DFT results

Crystal	Space group	Case	Functional	Remark	Result	measured
C40 CrSi2	P6222	-	r2SCAN meta-GGA	-	shear modulus 176 GPa; Young's modulus 416 GPa; Poisson ratio 0.18; density 5.17 g/cm³; hydrostatic bulk modulus 216 GPa; universal anisotropy index 0.02	shear modulus = 147 GPa, Young's modulus = 354.6 GPa (single crystal), Poisson's ratio = 0.16 (single crystal), density = 4910 kg/m³ (C40), bulk modulus = 172 GPa (single crystal)
monoclinic Al(TeO3)F	P21/c	-	r2SCAN meta-GGA	-	electronic permittivity 3.55; ionic permittivity 6.19; refractive index 1.88; birefringence 0.130; reflectance below the gap 0.094; electronic polarisability 8.00 Å³ per formula unit	-
monoclinic Y2SiGeO7	P21/m	-	DFT (PBEsol)	-	mean electronic relative permittivity 3.510; long-wavelength refractive index (mean over directions) 1.873	-
rhombohedral K2LiAsBr6	R-3	-	r2SCAN+rVV10	-	field gradient Vzz (Br) 30.9 ×10²¹ V/m²; field gradient's asymmetry (Br) 0.01; quadrupole coupling size (Br) 230 MHz; highest NQR line (Br) 115 MHz	-
hexagonal intermetallic TaCoIr	P63/mmc	-	MACE-MPA-0 (machine-learned potential)	-	bulk modulus 320 GPa	-
monoclinic Nb2WSe6 (niobium tungsten selenide)	C2/m	-	r2SCAN+rVV10	-	layer work function 5.40 eV; layer thickness between outermost nuclei 3.60 Å; layer spacing in the crystal 6.46 Å; shortest contact between layers 3.59 Å	-
monoclinic In2SiGeO7	P21	-	DFT (PBEsol)	-	static dielectric constant 11.8	-
monoclinic Pa2IrS6 (protactinium iridium sulfide)	P21/c	-	r2SCAN meta-GGA	-	formation energy -1.47 eV/atom	-
Y6RhPt5	Immm	-	r2SCAN meta-GGA	-	theoretical band gap 0.00 eV	-
monoclinic PdSeO4	C2/c	-	GW (G0W0 from r2SCAN)	-	theoretical least direct gap 3.60 eV; quasiparticle weight at valence top 0.71; quasiparticle weight at conduction bottom 0.73; theoretical band gap with spin-orbit coupling 3.41 eV; theoretical least direct gap with spin-orbit coupling 3.56 eV	-
orthorhombic intermetallic WFeIr2	Pmmm	-	r2SCAN meta-GGA	-	reflectance (450 nm) 62 %; reflectance (550 nm) 60 %; reflectance (633 nm) 59 %; reflectance (650 nm) 58 %	-
hexagonal intermetallic NbPtIn	P-62m	-	DFT (PBEsol)	-	volume 17.4 Å³/atom	-
hexagonal intermetallic Hf2CuAl3	P63/mmc	-	r2SCAN meta-GGA	-	field gradient Vzz (Hf) -3.24 ×10²¹ V/m²; field gradient's asymmetry (Hf) 0.00; quadrupole coupling size (Hf) 264 MHz; highest NQR line (Hf) 56.7 MHz; field gradient Vzz (Cu) 2.92 ×10²¹ V/m²; field gradient's asymmetry (Cu) 0.00	-
tetragonal intermetallic Sc3ZnAl2	P4/mmm	(110) facet, thickness t = 9.3 Å	DFT (PBEsol)	doubtful: the cells may differ in a second way, such as a distortion that only some of them made, so their differences needn't come from the stated change	surface energy 1.46 J/m2	-
orthorhombic BaMgF4 (barium magnesium fluoride)	Cmc21	hydrogen interstitial	r2SCAN with HSE06 band edges	-	transition level above valence band (+1/-1) 6.44 eV; transition level below conduction band (+1/-1) 2.87 eV	-
hexagonal V5Ge3B	P63/mcm	-	r2SCAN meta-GGA	-	mean Bader basin volume (V) 10.1 Å³; mean Bader basin volume (Ge) 17.7 Å³; mean Bader basin volume (B) 10.7 Å³	-
monoclinic intermetallic BaPtAuBi2	P21/m	-	PET-OMAD-S (machine-learned potential)	without LO-TO splitting	highest zone-center phonon 135 cm-1	-
triclinic C16H28N6O18P4Zn2	P-1	-	r2SCAN+rVV10	-	electrons per atom (filled shells, N 2p) 3.5; band centre from the valence band top (filled shells, N 2p) -6.44 eV; electrons per atom (filled shells, H 1s) 0.6; band centre from the valence band top (filled shells, H 1s) -6.33 eV; electrons per atom (filled shells, Zn 3d) 10; band centre from the valence band top (filled shells, Zn 3d) -3.80 eV	-
orthorhombic intermetallic TiMn6Al5	Immm	-	r2SCAN meta-GGA	-	shear modulus 57 GPa	-
monoclinic La7Ga16WO36 (lanthanum gallium tungsten oxide)	Cm	-	r2SCAN meta-GGA	the magnetic order is undecided	largest atomic moment 1.20 μB; magnetisation 0.05 T; lead of parallel spins over the best other order 0.0 meV per magnetic atom	-
tetragonal intermetallic Ti5Co4Ag	P4/mmm	-	r2SCAN meta-GGA	-	mean interband ε2 from 800 to 2500 nm 28	-
triclinic RbCuHg2I6 (rubidium copper mercury iodide)	P1	-	r2SCAN+rVV10	-	nearest neighbours (Cu–I) 2.53 Å; nearest neighbours (Hg–I) 2.68 Å; nearest neighbours (Rb–I) 3.57 Å	-
trigonal CrHfAs2 (chromium hafnium arsenide)	P-3m1	-2% biaxial strain parallel to (0001)	SCAN	-	theoretical band gap 0.00 eV	-
triclinic CsMnCr2O8 (cesium manganese chromium oxide)	P-1	-	r2SCAN+U	-	distance to the next valence band of its spin 0.60 eV	-